First-principles data

compound & space group & case & theory & remark & result & lab value \\
\hline
ZrTaSi2 & Pmc21 & - & r2SCAN+rVV10 & - & ΔH$_{f}$ -0.71 eV per atom & - \\
Ta$_{4}$AlC$_{3}$ MAX phase & - & - & SCAN & - & isotropic shear modulus 158 GPa; polycrystalline elastic modulus E 392 GPa; isotropic Poisson's ratio 0.240; elastic tensor component C$_{11}$ 467 GPa; elastic tensor component C$_{12}$ 162 GPa; elastic tensor component C$_{13}$ 156 GPa & shear modulus = 132 GPa, Young's modulus = 324 GPa (β, 413 MAX phase), Poisson's ratio = 0.23 (β) \\
CaMg$_{2}$WO$_{6}$ & #146 & - & r²SCAN & - & electron DOS mass m$_{de}$ 14 m₀; effective conduction band density of states (300 K) 1.3e+21 cm⁻³; energy difference between the first and second conduction bands 0.03 eV; effective mass of a hole (m*$_{h}$) 6.7 m₀; effective hole mass for density of states calculations 20 m₀; valence band effective density of states N$_{v}$ at 300 K 2.2e+21 cm⁻³ & - \\
C$_{8}$H$_{10}$Mn$_{3}$N$_{8}$O$_{10}$ & #14 & - & r2SCAN+rVV10 & - & B/G 1.98; longitudinal wave speed c$_{L}$ 4.89 km s⁻¹; v$_{t}$ 2.69 km s⁻¹; average elastic wave velocity v$_{m}$ 2.99 km s⁻¹; Debye temperature θ$_{D}$ 415 K; minimum lattice thermal conductivity 1.2 W/m-K & - \\
Ag$_{3}$NbSe$_{2}$S$_{2}$ & #35 & point defect $\mathrm{Nb_{Ag}}$, Wyckoff position 2a (0, 0, 0) & HSE & - & (+1/0) level relative to the valence band maximum 0.73 eV; (+1/0) level's depth below the conduction band minimum 1.55 eV; (0/-1) level relative to the valence band maximum 2.08 eV; (0/-1) level's depth below the conduction band minimum 0.21 eV & - \\
La2Mn3FeGe4 & P-4m2 & - & r²SCAN & - & maximum integrated spin magnetization within an atomic sphere 3.76 μB & - \\
ScHfAs$_{2}$ & #141 & - & r²SCAN & - & arsenic 4p band centre (filled states only, Fermi level at zero) -3.84 eV & - \\
Na2SbF5 & P212121 & - & r²SCAN & - & average atomic basin volume of sodium from Bader analysis 8.3 Å^3; average atomic basin volume of antimony from Bader analysis 21.1 Å^3; average atomic basin volume of fluorine from Bader analysis 16.5 Å^3 & - \\
CsKRb2Na4Te4 & I4mm & - & MACE-MPA-0 (machine-learned potential) & - & min. optical phonon freq. at Γ (imag. as negative) 44.54 cm^-1 & - \\
TiNi2 & Fd-3m & +0.8% uniaxial strain along [001] & r²SCAN & - & density ρ 7.457 g/cc; mean nearest-neighbour (NN) spacing 2.480 Å; minimum distance from Ni to its nearest neighbors 2.344 Å; longest Ni–neighbour distance in the first coordination sphere 2.356 Å; average lateral strain -0.248 % & - \\
SrRu$_{4}$O$_{12}$ & #204 & double counting: following, bands: pbesol, kelvin: 600 & PBEsol+DMFT at 600 K, paramagnetic & - & E$_{g}$ (DMFT, paramagnetic) 0.0 eV; mass enhancement m*/m from DFT+DMFT 1.48; Sommerfeld constant per formula unit calculated within DMFT 62.2 mJ/(mol K²); largest screened local moment along one axis from paramagnetic DMFT 0.65 μB; largest instantaneous local magnetic moment along one axis from DMFT 1.80 μB & - \\
perovskite CaRhO$_{3}$ & - & - & r²SCAN & - & density ρ 5.63 g/cc; energy above the lowest-energy combination of other phases 25 meV per atom; E$_{coh}$ per atom 5.10 eV per atom; total DOS at the Fermi energy 0.35 per eV per atom & - \\
MgCrO$_{4}$ & #63 & at 300 kelvin & r²SCAN & - & heat-carrier mean free path (median) 23 nm; median v$_{g}$ of heat-carrying phonons 3.3 km s⁻¹; median τ of heat-carrying phonons 7.2 ps & - \\
NaMg$_{2}$Bi$_{2}$ & #164 & - & r2SCAN+rVV10 & - & modulus of rigidity 5.3 GPa; Young's modulus 14.8 GPa & - \\
Sc$_{4}$C$_{3}$ & #220 & temperature: 300 & HSE & - & highest principal lattice thermal conductivity at 300 K from the Peierls–Boltzmann equation with the HSE06 hybrid functional 11.76 W/m-K; relative weight of the four-phonon channel in the scattering of phonons that carry heat, from HSE06-based Boltzmann transport at 300 K 11.0 %; cutoff MFP giving half of the total lattice thermal conductivity at 300 K by the BTE with the HSE06 hybrid functional 23.3 nm; κ$_{lat}$ (a axis, 300 K, HSE06 BTE) 11.76 W/m-K; b-axis lattice thermal conductivity at 300 K (HSE06, phonon BTE) 11.76 W/m-K; c-axis κ$_{l}$ at T = 300 K obtained by solving the BTE at the HSE06 level 11.76 W/m-K & - \\
film of cubic Ag (110) on tetragonal MgGeAs$_{2}$ (110) & - & - & r2SCAN+rVV10 & this method failed a lab check: work of separation & ideal work of separation 1.29 J m⁻² & - \\